- BeNa$_{2}$Se$_{2}$ (space group Ibam), for T = 300 K: r²SCAN lattice thermal conductivity 1.9 W/(m·K), phonon thermal conductivity of the isotopically pure crystal 1.9 W/(m·K), phonon thermal conductivity κ$_{ph}$ in grains of size 100 nm 1.5 W/(m·K), thermal diffusivity α (lattice only) 1.1 mm²/s, ρc_v 1.79 MJ/(m³ K), anharmonic linewidth/frequency (heat-capacity-weighted, %) 3.0
- RuZnTeO$_{6}$ (space group P4$_{2}$nm), for T = 600 K: r²SCAN lattice thermal conductivity 7.7 W/(m·K), phonon thermal conductivity of the isotopically pure crystal 7.8 W/(m·K), phonon thermal conductivity κ$_{ph}$ in grains of size 100 nm 5.6 W/(m·K), thermal diffusivity α (lattice only) 2.2 mm²/s, ρc_v 3.49 MJ/(m³ K), anharmonic linewidth/frequency (heat-capacity-weighted, %) 2.4
- WTeSe (space group P-3m1), at 600 K: r2SCAN+rVV10 lattice contribution to the thermal conductivity parallel to a 18 W/(m·K), κ$_{L}$,b 18 W/(m·K), lattice thermal conductivity along the c axis 0.63 W/(m·K)
- Zn2Al2S5 (space group P21), at 300 K: r²SCAN lattice thermal conductivity 8.9 W/(m·K), phonon thermal conductivity of the isotopically pure crystal 9.0 W/(m·K), phonon thermal conductivity κ$_{ph}$ in grains of size 100 nm 3.3 W/(m·K), thermal diffusivity α (lattice only) 5.2 mm²/s, ρc_v 1.72 MJ/(m³ K), anharmonic linewidth/frequency (heat-capacity-weighted, %) 1.1
- AgLa$_{3}$GeS$_{7}$ (space group P6$_{3}$), for T = 600 K: r²SCAN lattice contribution to the thermal conductivity parallel to a 0.88 W/(m·K), κ$_{L}$,b 0.88 W/(m·K), lattice thermal conductivity along the c axis 1.6 W/(m·K)
- TaCu$_{3}$Te$_{2}$S$_{2}$ (space group Cmm2), for T = 300 K: r²SCAN lattice thermal conductivity 4.7 W/(m·K), phonon thermal conductivity of the isotopically pure crystal 4.8 W/(m·K), phonon thermal conductivity κ$_{ph}$ in grains of size 100 nm 2.7 W/(m·K), thermal diffusivity α (lattice only) 2.9 mm²/s, ρc_v 1.65 MJ/(m³ K), anharmonic linewidth/frequency (heat-capacity-weighted, %) 2.0
- Cd$_{2}$Na$_{3}$SbO$_{6}$ (space group C2/m), for T = 300 K: r²SCAN lattice contribution to the thermal conductivity parallel to a 5.2 W/(m·K), κ$_{L}$,b 5.0 W/(m·K), lattice thermal conductivity along the c axis 3.4 W/(m·K)
- Cu$_{7}$BaK$_{3}$S$_{6}$ (space group C2/m), for T = 300 K: r²SCAN lattice contribution to the thermal conductivity parallel to a 1.2 W/(m·K), κ$_{L}$,b 1.1 W/(m·K), lattice thermal conductivity along the c axis 0.90 W/(m·K)
- CoB$_{4}$O$_{7}$ (cobalt tetraborate) (space group Cmcm), for T = 600 K: r2SCAN+U lattice contribution to the thermal conductivity parallel to a 9.5 W/(m·K), κ$_{L}$,b 9.9 W/(m·K), lattice thermal conductivity along the c axis 11 W/(m·K)
- Mg$_{2}$CaSb$_{2}$ (space group P$\bar{3}$m1), for T = 300 K: r2SCAN+rVV10 lattice contribution to the thermal conductivity parallel to a 6.0 W/(m·K), κ$_{L}$,b 6.0 W/(m·K), lattice thermal conductivity along the c axis 5.5 W/(m·K); vs observed: thermal conductivity = 4.55 W/(m K) (polycrystal, 295 K, laser flash)
- Li4WO5 (space group P-1), at 300 K: r²SCAN lattice thermal conductivity 2.4 W/(m·K), phonon thermal conductivity of the isotopically pure crystal 2.5 W/(m·K), phonon thermal conductivity κ$_{ph}$ in grains of size 100 nm 2.0 W/(m·K), thermal diffusivity α (lattice only) 0.70 mm²/s, ρc_v 3.47 MJ/(m³ K), anharmonic linewidth/frequency (heat-capacity-weighted, %) 5.9
- InScBa$_{2}$S$_{5}$ (space group Cmc2$_{1}$), for T = 300 K: r2SCAN+rVV10 lattice thermal conductivity 2.2 W/(m·K), phonon thermal conductivity of the isotopically pure crystal 2.2 W/(m·K), phonon thermal conductivity κ$_{ph}$ in grains of size 100 nm 1.5 W/(m·K), thermal diffusivity α (lattice only) 1.4 mm²/s, ρc_v 1.51 MJ/(m³ K), anharmonic linewidth/frequency (heat-capacity-weighted, %) 2.1
- scheelite-type lutetium orthovanadate (space group I4$_{1}$/a), for T = 300 K: r²SCAN lattice thermal conductivity 6.1 W/(m·K), phonon thermal conductivity of the isotopically pure crystal 6.1 W/(m·K), phonon thermal conductivity κ$_{ph}$ in grains of size 100 nm 4.3 W/(m·K), thermal diffusivity α (lattice only) 2.3 mm²/s, ρc_v 2.71 MJ/(m³ K), anharmonic linewidth/frequency (heat-capacity-weighted, %) 1.8; vs observed: LuVO4 (I41/amd): thermal conductivity = 8 W/(m K) (single crystal, along c, undoped, approximate literature average)
- TaGaBa$_{4}$O$_{8}$ (space group Cmmm), for T = 600 K: r²SCAN lattice thermal conductivity 2.3 W/(m·K), phonon thermal conductivity of the isotopically pure crystal 2.3 W/(m·K), phonon thermal conductivity κ$_{ph}$ in grains of size 100 nm 2.0 W/(m·K), thermal diffusivity α (lattice only) 0.93 mm²/s, ρc_v 2.52 MJ/(m³ K), anharmonic linewidth/frequency (heat-capacity-weighted, %) 5.6
- half-Heusler TiIrSb (space group F-43m), at 600 K: r²SCAN lattice thermal conductivity 10 W/(m·K), phonon thermal conductivity of the isotopically pure crystal 11 W/(m·K), phonon thermal conductivity κ$_{ph}$ in grains of size 100 nm 6.3 W/(m·K), thermal diffusivity α (lattice only) 4.9 mm²/s, ρc_v 2.11 MJ/(m³ K), anharmonic linewidth/frequency (heat-capacity-weighted, %) 0.97
- δ-Pd2Al3 (space group P-3m1), at 600 K: r²SCAN (remark: metallic, and in good metals electrons carry most of the heat; the lattice part leaves out scattering by electrons, so may be too high) lattice thermal conductivity 4.3 W/(m·K), phonon thermal conductivity of the isotopically pure crystal 4.3 W/(m·K), phonon thermal conductivity κ$_{ph}$ in grains of size 100 nm 2.8 W/(m·K), thermal diffusivity α (lattice only) 1.7 mm²/s, ρc_v 2.54 MJ/(m³ K), anharmonic linewidth/frequency (heat-capacity-weighted, %) 3.1